{"compound": "SrRhPb3", "space_group": "I4mm", "method": "DFT (PBEsol)", "volume [Å³ per atom]": 27.8}
{"compound": "normal spinel magnesium orthostannate", "method": "DFT (PBEsol)", "volume [Å³ per atom]": 11.3}
{"compound": "hexagonal close-packed thallium", "system": "external pressure of 1 GPa", "method": "r2SCAN meta-GGA", "volume [Å³ per atom]": 29.4, "lab value": "Tl (P63/mmc) at ambient pressure: volume 28.04 Å³/atom (5 K, diffraction)"}
{"compound": "triclinic BeF₄OSn₂", "space_group": "P1̄, no. 2", "method": "r²SCAN+rVV10", "volume [Å³ per atom]": 14.2}
{"compound": "Cs4Ni3F12", "space_group": "P2/m", "method": "r²SCAN+U", "volume [Å³ per atom]": 17.9}
{"compound": "rhombohedral LiO₂Rh", "space_group": "R3̄m, no. 166", "method": "MACE-MPA-0 (machine-learned potential)", "volume [Å³ per atom]": 12.4}
{"compound": "β-hafnium molybdate", "space_group": "C2/c, no. 15", "method": "r2SCAN meta-GGA", "volume [Å³ per atom]": 12.9}
{"compound": "zinc-blende ZnSe", "space_group": "F4̄3m, no. 216", "system": "external pressure of 2 GPa", "method": "PET-OMat-S (machine-learned potential)", "volume [Å³ per atom]": 22.9, "lab value": "ZnSe (F-43m) at ambient pressure: volume 22.55 Å³/atom (diffraction)"}
{"compound": "monoclinic Ni₂O₅Sr", "space_group": "C2/c, no. 15", "method": "r2SCAN meta-GGA", "volume [Å³ per atom]": 12.0}
{"compound": "alpha-magnesium antimonide", "system": "external pressure of 3 GPa", "method": "DFT (PBEsol)", "volume [Å³ per atom]": 24.4, "lab value": "Mg3Sb2 (P-3m1) at ambient pressure: volume 26.18 Å³/atom (diffraction)"}
{"compound": "1T-tin disulfide", "system": "-1% (0001) biaxial strain", "method": "DFT-LDA", "volume [Å³ per atom]": 21.2}
{"compound": "monoclinic GdGeNaO₆Ti", "space_group": "Pc, no. 7", "method": "r²SCANh", "volume [Å³ per atom]": 10.6}
{"compound": "orthorhombic Al₃NP₂", "space_group": "Imm2, no. 44", "method": "PET-MAD-S 1.6 (machine-learned potential)", "volume [Å³ per atom]": 16.5}
{"compound": "orthorhombic HoKO₆Ti₂", "space_group": "Pmc2₁, no. 26", "method": "DFT (PBEsol)", "volume [Å³ per atom]": 11.4}
{"compound": "zinc-blende indium phosphide", "space_group": "F4̄3m, no. 216", "system": "external pressure of 2 GPa", "method": "PBEsol+SOC", "volume [Å³ per atom]": 24.7, "lab value": "InP (F-43m) at ambient pressure: volume 25.41 Å³/atom (diffraction)"}
{"compound": "tetragonal AlF₆LiRb₂", "space_group": "I4/mmm, no. 139", "method": "r2SCAN meta-GGA", "volume [Å³ per atom]": 13.2}
{"compound": "tetragonal Al₅CuMoW", "space_group": "P4/mmm, no. 123", "method": "DFT (PBEsol)", "volume [Å³ per atom]": 14.4}
{"compound": "tetragonal BGaP₂", "space_group": "P4̄m2, no. 115", "system": "-1.5% (001) biaxial strain", "method": "PET-MAD-S 1.6 (machine-learned potential)", "volume [Å³ per atom]": 15.3}
{"compound": "C49 TiSi2", "space_group": "Cmcm", "method": "PET-OMAD-S (machine-learned potential)", "volume [Å³ per atom]": 13.9, "lab value": "TiSi2 (Fddd): volume 14.14 Å³/atom (diffraction)"}
{"compound": "rhombohedral CHf₂O", "space_group": "R3̄m, no. 166", "method": "r2SCAN meta-GGA", "volume [Å³ per atom]": 12.2}
{"compound": "tetragonal Ag₂BaGeS₄", "space_group": "I4̄2m, no. 121", "method": "DFT (PBE)", "volume [Å³ per atom]": 24.2, "lab value": "volume 23.36 Å³/atom (diffraction)"}
{"compound": "monoclinic Al₃NbO₁₂V₂", "space_group": "C2/m, no. 12", "method": "r2SCAN meta-GGA", "volume [Å³ per atom]": 11.0}
{"compound": "trigonal Br₂CSc₂", "space_group": "P3m1, no. 156", "method": "r²SCAN+rVV10", "volume [Å³ per atom]": 19.9}
{"compound": "Ba3SrF8", "space_group": "Pm-3m", "method": "DFT (PBEsol)", "volume [Å³ per atom]": 18.4}
{"compound": "chalcopyrite CuTlS2", "space_group": "I-42d", "method": "PET-OMAD-S (machine-learned potential)", "volume [Å³ per atom]": 21.8, "lab value": "volume 21.87 Å³/atom (diffraction)"}
{"compound": "CaCuO2", "space_group": "P4/mmm", "system": "at 5 GPa", "method": "PET-OMAD-S (machine-learned potential)", "volume [Å³ per atom]": 11.0}
{"compound": "trigonal H₄I₃In₂N", "space_group": "P3m1, no. 156", "method": "rev-vdW-DF2", "volume [Å³ per atom]": 22.6}
{"compound": "cubic MgPt₆W", "space_group": "Fm3̄m, no. 225", "method": "r2SCAN meta-GGA", "volume [Å³ per atom]": 15.2}
{"compound": "trigonal TiO₂ (titanium dioxide)", "space_group": "P3₂21, no. 154", "method": "MS2", "volume [Å³ per atom]": 18.4, "lab value": "TiO2 (P42/mnm): volume 10.41 Å³/atom (diffraction)"}
{"compound": "orthorhombic CoFe₂Ni", "space_group": "Pmma, no. 51", "method": "SevenNet-l3i5 (machine-learned potential)", "volume [Å³ per atom]": 11.4}
{"compound": "rhombohedral F₆MnPd", "space_group": "R3̄, no. 148", "method": "DFT (PBE)", "volume [Å³ per atom]": 13.4}
{"compound": "orthorhombic Bi₃Ir₅Sb₂Zr₅", "space_group": "Imm2, no. 44", "method": "r²SCAN+D4", "volume [Å³ per atom]": 21.6}